Computed values

Formula	Space group	Theory	Result	lab value
NbPt2Zn	P4/mmm	r2SCAN	shear modulus 98.4 GPa; E 256 GPa; Poisson's ratio σ 0.30; D_calc 15 g/cm3; bulk modulus 217 GPa; universal anisotropy 0.50	-
CaAg2SnF8	P2/m, monoclinic	r2SCAN	shear modulus 15.9 GPa; E 41.4 GPa; Poisson's ratio σ 0.30; D_calc 5.05 g/cm3; bulk modulus 19.8 GPa; universal anisotropy 4.8	-
Ti3MnFe4Co4AlSi3	P4/mmm, tetragonal	r2SCAN	shear modulus 138 GPa; E 344 GPa	-
LiMnI3	R-3	r2SCAN+U	shear modulus 10 GPa; E 27 GPa	-
Fe10Si	C2/m, monoclinic	r2SCAN	shear modulus 80.5 GPa; E 211 GPa; Poisson's ratio σ 0.31; D_calc 7.67 g/cm3; bulk modulus 183 GPa; universal anisotropy 1.5	-
Ba2Rh2GeSi	P4mm, tetragonal	r2SCAN+rVV10	shear modulus 21.3 GPa; E 53.0 GPa; Poisson's ratio σ 0.24; D_calc 5.77 g/cm3; bulk modulus 26.6 GPa; universal anisotropy 4.5	-
Y3Rh2Sb3	R-3m	r2SCAN	shear modulus 41 GPa; E 108 GPa	-
DyFeGe2	P21/m, monoclinic	r2SCAN	shear modulus 42.3 GPa; E 111 GPa; Poisson's ratio σ 0.31; D_calc 8.33 g/cm3; bulk modulus 94.3 GPa; universal anisotropy 0.35	-
ScCuAs2	P4/nmm, tetragonal	r2SCAN	shear modulus 52.4 GPa; E 134 GPa; Poisson's ratio σ 0.28; D_calc 6.35 g/cm3; bulk modulus 102 GPa; universal anisotropy 0.13	-
S-MgCuAl2	-	r2SCAN	shear modulus 53.0 GPa; E 132 GPa; Poisson's ratio σ 0.25; D_calc 3.63 g/cm3; bulk modulus 87.2 GPa; universal anisotropy 0.40	-
CdSnSbAs	Cc, monoclinic	r2SCAN+rVV10	shear modulus 22.4 GPa; E 58.7 GPa; Poisson's ratio σ 0.31; D_calc 5.72 g/cm3; bulk modulus 50.6 GPa; universal anisotropy 0.73	-
MgAg7	Fm-3m, cubic	r2SCAN	shear modulus 26.9 GPa; E 73.7 GPa; Poisson's ratio σ 0.37; D_calc 9.31 g/cm3; bulk modulus 95.4 GPa; universal anisotropy 2.1	-
La2Fe2Se5	Cmc21	r2SCAN	shear modulus 30 GPa; E 79 GPa	-
Fe7O8	P-1, triclinic	r2SCAN+U	shear modulus 69.1 GPa; E 181 GPa; Poisson's ratio σ 0.31; D_calc 5.44 g/cm3; bulk modulus 155 GPa; universal anisotropy 0.07	-
Hf2Al4C5	R-3m, rhombohedral	r2SCAN	shear modulus 143 GPa; E 346 GPa	-
La6Bi3Te2Se	C2/m	r2SCAN+rVV10	shear modulus 31.6 GPa; E 80.4 GPa; Poisson's ratio σ 0.27; D_calc 7.28 g/cm3; bulk modulus 58.5 GPa; universal anisotropy 2.3	-
NaPO3	P-1, triclinic	r2SCAN	shear modulus 20 GPa; E 50 GPa	-
Sb8Te9	R-3m, rhombohedral	r2SCAN+rVV10	shear modulus 21.0 GPa; E 51.9 GPa; Poisson's ratio σ 0.24; D_calc 6.37 g/cm3; bulk modulus 30.2 GPa; universal anisotropy 2.0	-
LaNiIr2	R-3m	r2SCAN	shear modulus 64.9 GPa; E 174 GPa; Poisson's ratio σ 0.34; D_calc 13.9 g/cm3; bulk modulus 184 GPa; universal anisotropy 0.21	-
scrutinyite-type SnO2	-	r2SCAN	shear modulus 91.4 GPa; E 238 GPa; Poisson's ratio σ 0.30; D_calc 7.03 g/cm3; bulk modulus 200 GPa; universal anisotropy 0.43	bulk modulus = 199 GPa (powder, X-ray diffraction in a diamond anvil cell); SnO2 (P42/mnm): Young's modulus = 263 GPa (298 K), Poisson's ratio = 0.29 (298 K); SnO2 (cassiterite (rutile structure), P42/mnm): shear modulus = 101.8 GPa (298 K, isotropic average); SnO2 (tetragonal, hexagonal or orthorhombic): density = 6.95 g/cm³
YZnGa	P63mc, hexagonal	r2SCAN	shear modulus 64.2 GPa; E 152 GPa; Poisson's ratio σ 0.19; D_calc 6.22 g/cm3; bulk modulus 79.7 GPa; universal anisotropy 0.23	-
TiMoSn	I4/mmm	r2SCAN	shear modulus 44.0 GPa; E 118 GPa; Poisson's ratio σ 0.34; D_calc 7.63 g/cm3; bulk modulus 126 GPa	-
TbNiGe2	Cmcm, orthorhombic	r2SCAN	shear modulus 47.1 GPa; E 124 GPa; Poisson's ratio σ 0.31; D_calc 8.56 g/cm3; bulk modulus 110 GPa; universal anisotropy 0.43	-
Cu2GeSe2S	Cmc21	r2SCAN	shear modulus 31.8 GPa; E 83.0 GPa; Poisson's ratio σ 0.31; D_calc 5.29 g/cm3; bulk modulus 71.0 GPa; universal anisotropy 0.34	-
Mn4Cu2Ga2N	P4/mmm, tetragonal	r2SCAN	shear modulus 58.1 GPa; E 146 GPa; Poisson's ratio σ 0.26; D_calc 7.22 g/cm3; bulk modulus 101 GPa; universal anisotropy 0.13	-
Er2Mn2O7 pyrochlore	-	r2SCAN+U	shear modulus 126 GPa; E 316 GPa; Poisson's ratio σ 0.25; D_calc 7.74 g/cm3; bulk modulus 215 GPa; universal anisotropy 0.00	-
VB3	R-3m	r2SCAN	shear modulus 235 GPa; E 550 GPa; Poisson's ratio σ 0.17; D_calc 4.46 g/cm3; bulk modulus 276 GPa; universal anisotropy 0.06	-
NdCuGe2	Cmcm, orthorhombic	r2SCAN	shear modulus 46.5 GPa; E 120 GPa; Poisson's ratio σ 0.29; D_calc 7.61 g/cm3; bulk modulus 92.7 GPa; universal anisotropy 0.27	-
La5AgSn3	P63/mcm, hexagonal	r2SCAN	shear modulus 27.8 GPa; E 70.9 GPa; Poisson's ratio σ 0.28; D_calc 6.71 g/cm3; bulk modulus 51.7 GPa; universal anisotropy 0.10	-
kappa-phase Hf9W4Fe	-	r2SCAN	shear modulus 55 GPa; E 147 GPa	-
FeRuO4	I41md, tetragonal	r2SCAN+U	shear modulus 89.2 GPa; E 235 GPa; Poisson's ratio σ 0.32; D_calc 5.81 g/cm3; bulk modulus 212 GPa; universal anisotropy 3.0	-
C10H14Cl2CoN2O2	P-1	r2SCAN+rVV10	shear modulus 9.6 GPa; E 24.9 GPa; Poisson's ratio σ 0.30; D_calc 1.81 g/cm3; bulk modulus 20.0 GPa; universal anisotropy 1.3	-